DFT results

orthorhombic LaFeO3 [Pnma], on the r2SCAN+U structure by r²SCANh -> computed minimum direct band gap 3.12 eV
Pt₇InP₂ [I4/mmm, No. 139] by DFT-r2SCAN -> average partial charge on platinum by Bader partitioning -0.26 e, average partial charge on indium by Bader partitioning 1.15 e, average partial charge on phosphorus by Bader partitioning 0.34 e
melt-quenched amorphous aluminum silicon magnesium oxide (Si/(Al+Si+Mg) = 0.23, Mg/(Al+Si+Mg) = 0.2) by r²SCAN+rVV10 (remark: a learned potential made the glass) -> mass density 2.90 g cm⁻³
Ti₅Nb₅As₆ [Amm2, No. 38] by DFT-r2SCAN -> optical dielectric constant (real part, 633 nm) -1.2, imaginary part of the dielectric constant at a wavelength of 633 nm 25
YAg₃Se₃ [P3̄1m, No. 162] by DFT-HSE06 -> computed band gap 1.54 eV
MnGa₂Se₄ [I4̄, No. 82], 600 K by DFT-r2SCAN -> heat-carrier mean free path (median) 42 nm, median phonon group velocity (heat-carrying modes) 2.0 km s⁻¹, median τph (heat carriers) 19 ps
GdAgO₂ [P6₃/mmc, No. 194] by DFT-r2SCAN -> first-neighbor distance r(Ag–O) 2.05 angstrom, first-neighbor distance r(Gd–O) 2.32 angstrom
AgCrSe2 [R3m] by DFT-r2SCAN -> shear modulus μ 25.8 GPa, Young modulus 69.0 GPa, ν 0.34, ρ 6.23 g cm⁻³, K 69.4 GPa, universal anisotropic index 0.78; vs measured: bulk modulus 57.8 GPa (roughly, at room temperature, from ultrasonic speeds of sound)
sapphire (Al₂O₃), Rh at the Al position by DFT-HSE06 -> trap level Et − Ev (1-/2-) 6.22 eV, trap depth Ec − Et (1-/2-) 1.87 eV, trap level Et − Ev (2-/4-) 7.76 eV, trap depth Ec − Et (2-/4-) 0.34 eV
Suzuki-type Li₆VCl₈ by r²SCAN+U (remark: without LO-TO splitting) -> maximum zone-center phonon frequency (no LO-TO splitting) 398 1/cm
BaEuSn [Pnma, No. 62] by DFT-r2SCAN -> principal component of the electric field gradient at the barium site 6.55 ×10²¹ V/m², η of the EFG at Ba 0.47, absolute value of eQV_zz/h at the barium nucleus 37.4 MHz, highest zero-field quadrupole resonance frequency of the Ba nuclei 19.4 MHz, principal component of the electric field gradient at the europium site 2.92 ×10²¹ V/m², η of the EFG at Eu 0.08
Ir(111)/N-terminated TaN(0001) (tungsten carbide type) stack by r²SCAN+rVV10 (remark: this method failed its lab check) -> work of interfacial separation per unit area 2.85 J/m2, Wad (capped at 2γ_metal) 2.85 J/m2, Young's contact angle 91 deg
rutile-type RhO₂ by DFT-r2SCAN -> reflectance dip wavelength 630 nm, reflectance R(λ_dip) 22 %
TeS₂ [P3̄m1, No. 164] by r²SCAN+rVV10 -> hole effective mass in the ab plane 0.58 mₑ, c-axis hole effective mass 0.50 mₑ
CsPH [C2/m, No. 12] by TASK -> computed smallest valence-to-conduction band gap at the same k-point 1.942 eV
Pb2CdI6 [P-31m], -2.25% biaxial strain in the (0001) plane by DFT (LDA) (remark: without LO-TO splitting) -> maximum zone-center phonon frequency (no LO-TO splitting) 134 1/cm
ThAsS [P4/nmm, No. 129] by DFT-r2SCAN -> resistivity × MFP, worst axis 93.1 ×10⁻¹⁶ Ω m²
Y3Cu [Cmcm] by DFT-r2SCAN -> ΔHf -0.09 eV atom⁻¹
In₃(PO₄)₂ [I4̄3d, No. 220], (110) slab by DFT-r2SCAN (remark: may be polar) -> surface energy γ 0.84 J/m2
ordered BeCdZn₀.₅Hg₀.₅S₃ [Cm, No. 8] by DFT-r2SCAN -> d_min(Cd–first shell) 2.475 angstrom, maximum first-shell bond length around cadmium 2.535 angstrom
melt-quenched amorphous Sn-Ga-In-O (cation ratio Sn:Ga:In = 37:35:28) by r²SCAN with HSE06's shift (remark: a learned potential made the glass) -> n (λ = 633 nm) 2.052
Ti₃Pd₂CuO [Fd3̄m, No. 227] by DFT-r2SCAN -> ρ 7.75 g cm⁻³, energy above the lowest-energy combination of other phases 75 meV per atom, cohesive energy of the solid 5.23 eV atom⁻¹, DOS at EF 0.75 per eV per atom
Cs₂LiVO₄ [Cmc2₁, No. 36], holes by HSE06 with spin–orbit coupling (remark: The holes are so heavy that they may hop rather than move in bands, which the calculation assumes) -> Seebeck coefficient (1e+18 cm⁻³ doping, 300 K) 768 μV K⁻¹, Seebeck coefficient (1e+19 cm⁻³ doping, 300 K) 569 μV K⁻¹, Seebeck coefficient (1e+20 cm⁻³ doping, 300 K) 371 μV K⁻¹, Seebeck coefficient (1e+21 cm⁻³ doping, 300 K) 173 μV K⁻¹
MnCo₃ [P6̄m2, No. 187], constrained to the WCo₃ lattice by OFR2 -> mean density of states in a window of roughly ±0.2 eV centred on EF 0.987 states/eV per atom, avg. Fermi velocity vF 2.476 10⁵ m/s, spin polarization around the Fermi energy -58.03 %, maximum atom-resolved spin moment 3.325 μ_B; vs measured: unstrained Co0.75Mn0.25 (alloy, Fm-3m): ordered moment 0.6 μB (for Co, average moment)